{"formula": "La2Rh3Sn5", "sg": "Ibam", "xc": "r2SCAN", "molar heat capacity at constant volume at 50 K [J/(mol K)]": 107, "molar heat capacity at constant volume at 100 K [J/(mol K)]": 189, "molar heat capacity at constant volume at 200 K [J/(mol K)]": 231, "molar heat capacity at constant volume at 298 K [J/(mol K)]": 241, "molar heat capacity at constant volume at 600 K [J/(mol K)]": 247, "molar heat capacity at constant volume at 1000 K [J/(mol K)]": 249}
{"formula": "NpOCl4", "sg": "I4/m, tetragonal", "xc": "r²SCAN+rVV10", "molar heat capacity at constant volume at 50 K [J/(mol K)]": 53.4, "molar heat capacity at constant volume at 100 K [J/(mol K)]": 91.8, "molar heat capacity at constant volume at 200 K [J/(mol K)]": 124.8, "molar heat capacity at constant volume at 298 K [J/(mol K)]": 136.8, "molar heat capacity at constant volume at 600 K [J/(mol K)]": 145.8, "molar heat capacity at constant volume at 1000 K [J/(mol K)]": 148.2}
{"formula": "BaAgAuS2", "sg": "Cmme", "xc": "r2SCAN", "molar heat capacity at constant volume at 50 K [J/(mol K)]": 65.0, "molar heat capacity at constant volume at 100 K [J/(mol K)]": 94.5, "molar heat capacity at constant volume at 200 K [J/(mol K)]": 114.0, "molar heat capacity at constant volume at 298 K [J/(mol K)]": 119.5, "molar heat capacity at constant volume at 600 K [J/(mol K)]": 123.5, "molar heat capacity at constant volume at 1000 K [J/(mol K)]": 124.0}
{"formula": "hexagonal iron monogermanide (FeGe)", "xc": "r2SCAN", "molar heat capacity at constant volume at 50 K [J/(mol K)]": 10.6, "molar heat capacity at constant volume at 100 K [J/(mol K)]": 28.4, "molar heat capacity at constant volume at 200 K [J/(mol K)]": 42.4, "molar heat capacity at constant volume at 298 K [J/(mol K)]": 46.2, "molar heat capacity at constant volume at 600 K [J/(mol K)]": 49.0, "molar heat capacity at constant volume at 1000 K [J/(mol K)]": 49.6, "measured": "FeGe (cubic B20, P213): heat capacity = 51.7 J/(mol K) (single crystal, 298 K, heat-pulse calorimetry)"}
{"formula": "Co2CrGa Heusler alloy", "xc": "r2SCAN", "molar heat capacity at constant volume at 50 K [J/(mol K)]": 14.0, "molar heat capacity at constant volume at 100 K [J/(mol K)]": 49.6, "molar heat capacity at constant volume at 200 K [J/(mol K)]": 81.6, "molar heat capacity at constant volume at 298 K [J/(mol K)]": 91.2, "molar heat capacity at constant volume at 600 K [J/(mol K)]": 97.6, "molar heat capacity at constant volume at 1000 K [J/(mol K)]": 98.8}
{"formula": "NaAg3O2", "sg": "Ibam, orthorhombic", "xc": "r2SCAN", "molar heat capacity at constant volume at 50 K [J/(mol K)]": 50.4, "molar heat capacity at constant volume at 100 K [J/(mol K)]": 81.6, "molar heat capacity at constant volume at 200 K [J/(mol K)]": 116.4, "molar heat capacity at constant volume at 298 K [J/(mol K)]": 131.4, "molar heat capacity at constant volume at 600 K [J/(mol K)]": 144.6, "molar heat capacity at constant volume at 1000 K [J/(mol K)]": 147.6}
{"formula": "RbK2Mn2F7", "sg": "I4/mmm, tetragonal", "xc": "r²SCAN+U", "molar heat capacity at constant volume at 50 K [J/(mol K)]": 88, "molar heat capacity at constant volume at 100 K [J/(mol K)]": 178, "molar heat capacity at constant volume at 200 K [J/(mol K)]": 250, "molar heat capacity at constant volume at 298 K [J/(mol K)]": 274, "molar heat capacity at constant volume at 600 K [J/(mol K)]": 293, "molar heat capacity at constant volume at 1000 K [J/(mol K)]": 296}
{"formula": "BaCuV2O7", "sg": "Pnma, orthorhombic", "xc": "r2SCAN", "molar heat capacity at constant volume at 50 K [J/(mol K)]": 43, "molar heat capacity at constant volume at 100 K [J/(mol K)]": 102, "molar heat capacity at constant volume at 200 K [J/(mol K)]": 170, "molar heat capacity at constant volume at 298 K [J/(mol K)]": 206, "molar heat capacity at constant volume at 600 K [J/(mol K)]": 250, "molar heat capacity at constant volume at 1000 K [J/(mol K)]": 265}